| Compound | Symmetry | System | Method | Average volume per atom [Å^3/atom] | expt. |
|---|---|---|---|---|---|
| Y2ScNi2Bi5 | C2/m | - | r2SCAN+rVV10 | 25.6 | - |
| RbBa₂N₁₅ | P2/c, monoclinic | - | r2SCAN | 16.0 | - |
| Al₅Zn₃Sr₂ | P4̄m2, tetragonal | - | PET-MAD-S 1.6 (machine-learned potential) | 21.0 | - |
| Mg4HfNb3N8 | R-3m | - | r2SCAN | 10.6 | - |
| AuLi | F4̄3m, cubic | - | HSE06 | 25.8 | - |
| C₃H₅N₃O₄ | Cc, monoclinic | at 6 GPa | r2SCAN+D3(BJ) | 7.6 | C3H5N3O4 (Cc) at ambient pressure: volume = 9.47 Å³/atom (173 K, diffraction) |
| YPo | Fm3̄m, cubic | - | r2SCAN+rVV10 | 31.3 | volume = 30.53 Å³/atom (diffraction) |
| SnZrHf₂N | Cmcm, orthorhombic | - | r2SCAN | 17.8 | - |
| AgCu | Pm-3m | - | PBEsol | 14.0 | - |
| ordered In₀.₅Ga₀.₅Te | P3m1, trigonal | - | rVV10 | 34.3 | - |
| Zn2InAs2 | I4/mmm | - | r2SCAN+SOC | 21.5 | - |
| Al₃Pd₄Mn | R3̄m, rhombohedral | - | r2SCAN | 14.4 | - |